First-principles data

When Am (P63/mmc) is calculated with DFT (r2SCAN), the volume per atom is 34 Å3/atom. Measurements on Am (P63/mmc) find a volume of 29.40 Å³/atom (diffraction). We ran DFT (r2SCAN) on Li2CaMgCl6 (R3) and found that its energy separation between the two highest valence bands is 0.00 eV. When Y2Ir3Pd2B4 (Fmmm) is calculated with DFT (r2SCAN), the Y 4d electron count per atom (filled states) is 2.0, the centre of gravity of the occupied Y 4d states with respect to the Fermi energy is -3.20 eV, the Ir 5d electron count per atom (filled states) is 7.8, the centre of gravity of the occupied Ir 5d states with respect to the Fermi energy is -4.32 eV, the Pd 4d electron count per atom (filled states) is 9.1 and the centre of gravity of the occupied Pd 4d states with respect to the Fermi energy is -4.07 eV. We ran DFT (r2SCAN) on α-Na3AlF6 and found that its linear pressure coefficient of Eg is 115 meV/GPa, its calculated band gap volume deformation potential is -6.66 eV, its calculated dE_g^dir/d ln V is -6.91 eV and its bulk modulus B is 58.1 GPa. When Ti4NbS5Se5 (P3m1) is calculated with r²SCAN+rVV10, the formation energy per atom is -1.4 eV per atom. When KNbO3 (Amm2) is calculated with DFT (r2SCAN), the highest frozen-ion linear electro-optic coefficient is 3.80 pm/V. When the (111) facet of XA-type Fe2CoSi is calculated with DFT (r2SCAN), the γ_surf is 2.6 J/m^2. We ran DFT (r2SCAN) on the (10-2) facet of TlZnB5O10 (P21/c) and found that its γ_surf is 0.9 J/m^2. When LuRu (Pm-3m) is calculated with DFT (r2SCAN), the volume-normalised absorption cross-section of a small spherical particle in water over 400–700 nm is 20 μm²/μm³ and the volume-normalised absorption cross-section of a small spherical particle in water over 700–1350 nm is 9.4 μm²/μm³. When tetragonal CuInS2(103) on a tetragonal CuGaSe2(103) substrate, coincidence cell 3 is calculated with r²SCAN+rVV10 with HSE06 band edges (remark: not checked against measurements), the valence band offset of CuInS2 with respect to CuGaSe2 is -0.22 eV and the conduction band offset of CuInS2 with respect to CuGaSe2 is -0.39 eV. When Cu2VO3(PO4) (Cm) is calculated with DFT (r2SCAN), the G is 34.8 GPa, the Young's modulus is 89.3 GPa, the Poisson's ratio ν is 0.28, the ρ_calc is 4.04 g/cm³, the bulk modulus B is 48.8 GPa and the universal elastic anisotropy index is 5.3. When Pb2ZnTeO6 (C2/m) is calculated with DFT (r2SCAN), the ⟨V_Bader⟩(Pb) is 19.2 Å^3, the ⟨V_Bader⟩(Zn) is 8.5 Å^3, the ⟨V_Bader⟩(Te) is 8.3 Å^3 and the ⟨V_Bader⟩(O) is 12.3 Å^3. When BaSrCuO3 (Imm2) is calculated with r²SCAN shifted to the HSE06 gap, the n (E ∥ a, λ = 589 nm) is 1.92, the refractive index at 589 nm for light polarized along b is 2.99 and the c-axis refractive index at 589 nm is 2.08. When KCmS4 (P4/nbm) is calculated with DFT (r2SCAN), the size of the spin moment μS per curium atom with spin-orbit interaction included is 6.57 μ_B. When Zr2InN (R-3m) is calculated with DFT (PBEsol), the formation energy per atom is -1.2 eV per atom. When trigonal MgBe2N2(10-11) on a cubic CrN(100) substrate is calculated with r²SCAN+rVV10 with HSE06 band edges, the valence band offset of MgBe2N2 with respect to CrN is -0.92 eV and the conduction band offset of MgBe2N2 with respect to CrN is 2.89 eV.